DFT results

At the PBE level, Ni2Be(001) (space group No. 139) (spin-unpolarized) shows a surface energy of 2.34 J/m². Experiment gives CsCl (CsCl type, Pm-3m) a longitudinal speed of sound of 2.82 km/s (286 K, Hill average from single-crystal constants, ultrasonic pulse), a transverse speed of sound of 1.576 km/s (293 K, Hill average from single-crystal constants, ultrasonic pulse) and a Debye temperature of 161.3 K (286 K, from elastic constants, Hill average from single-crystal constants). Experiment gives CsCl (Pm-3m) a Poisson's ratio of 0.27. According to LDA, rock-salt caesium chloride has a Poisson's ratio (Hill average) of 0.330, a longitudinal speed of sound in a polycrystal of 2.837 km/s, a transverse speed of sound in a polycrystal of 1.428 km/s and an elastic Debye temperature of 141.7 K. At the r2SCAN level, La3VC3 (space group No. 63) shows a formation energy of -0.23 eV per atom. At the PBEsol level, B2 MgAu (uniaxial ε_[001] = -2.4%, ε_⊥ = 0) shows a lowest optical phonon at the zone centre (negative if imaginary) of 214.4 cm⁻¹, a resistivity from phonons at 300 K (in the basal plane) of 5.147 μΩ cm, a resistivity from phonons at 300 K (along c) of 5.156 μΩ cm, an electron-phonon coupling constant λ of 0.340 and an electrons' mean free path at 300 K of 18.24 nm. At the optB88-vdW level, LiIr3 (space group Imm2) shows a density of states within about 0.2 eV of the Fermi level of 0.706 states/eV per atom and a mean Fermi velocity of 4.510 10⁵ m/s. At the HSE06 level, Ba2CuAlS4 (space group No. 82) shows a volume of 24.6 Å³ per atom. At the r2SCAN level, Zn3Ir4Te9 (space group R3) shows a density of 8.84 g/cm³, an energy above competing phases of 195 meV/atom and a cohesive energy of 3.54 eV/atom. According to r2SCAN+rVV10, GaAlSb2 (space group P3m1) has a formation energy of -0.21 eV per atom. At the PBE0@PBE level, K4ICl3 (space group No. 221) shows a calculated band gap of 6.50 eV. According to r2SCAN, K2NiSb2 (space group Cmcm) has a volume of 31.2 Å³ per atom. According to PBE, Cs3Cu3As2 (space group No. 166) has a volume of 31.6 Å³ per atom. As measured, AuAl2 (Fm-3m) has a volume of 18.00 Å³/atom (diffraction). According to WC, purple plague (gold dialuminide) (space group No. 225) has a volume of 18.2 Å³ per atom. In the lab, CdTiO3 (R-3) shows a band gap of 3.98 eV (film, 125.07 nm, UV-Vis transmission). At the PBE0 level, ilmenite cadmium metatitanate shows a calculated smallest direct gap of 5.474 eV. According to r2SCAN+rVV10, Si4As2Te3 (space group No. 147) has a net magnetic moment of 0.00 μB per atom. When bulk TiO2 (rutile, P42/mnm) is measured, the smallest direct gap is 3.2 eV. According to r2SCAN, a (001)-oriented surface of rutile (titanium(IV) oxide) (14.6 Å slab) has a calculated smallest direct gap of 2.670 eV. Measurements on CdS (wurtzite, P63mc) find a band gap of 2.42 eV (at Γ). Measurements on CdS (wurtzite, zincblende) find a density of 4.82 g/cm³ (300 K). According to HSE06+D3, rock-salt cadmium monosulfide has a calculated least direct gap of 3.11 eV, a density of 6.17 g/cm³ and an energy above competing phases of 42 meV/atom. According to r2SCAN, YFeC (space group No. 131) has a density of 5.43 g/cm³, a cohesive energy of 5.74 eV/atom and a states at Fermi level of 0.218 per eV per atom. According to r2SCAN with independent particles and HSE06's gap, where absorption reaches 1 per μm, AgNbMoO6 (space group No. 113) (gap: HSE06, wavelength: 589, thickness: 500) has a photon energy at which absorption reaches 1 per μm of 3.58 eV. According to r2SCAN, K2NaRuO4 (space group No. 13) has a volume of 13.8 Å³ per atom. When BaO2 (I4/mmm) is measured, a = 3.806, c = 6.841 Å (C11) and the density is 5.43 g/cm³ (tetragonal). According to PBEsol, tetragonal barium dioxide (space group No. 139) has a lattice constant a of 3.773 Å, a density of 5.849 g/cm³ and a mean distance to the nearest neighbour of 1.864 Å. At the r2SCAN level, Li2SrO2 (space group No. 164) shows a density of 3.71 g/cm³, an energy above competing phases of 71 meV/atom and a cohesive energy of 4.43 eV/atom. According to r2SCAN, LaRhH3 (space group No. 221) has a formation energy of -0.63 eV per atom. According to PET-OMAD-S (machine-learned potential), BaSr (space group No. 221) has a shear modulus (Hill average) of 5.44 GPa, a Young's modulus (Hill average) of 13.79 GPa, a highest zone-centre vibration of the computed cell of 90.05 cm⁻¹, an energy of mixing from Ba and Sr in the Im-3m structure of 1.354 meV/atom and a Poisson's ratio (Hill average) of 0.269. According to r2SCAN, hcp zinc metal (space group No. 194) has a lowest optical phonon at the zone centre (negative if imaginary) of 72.11 cm⁻¹.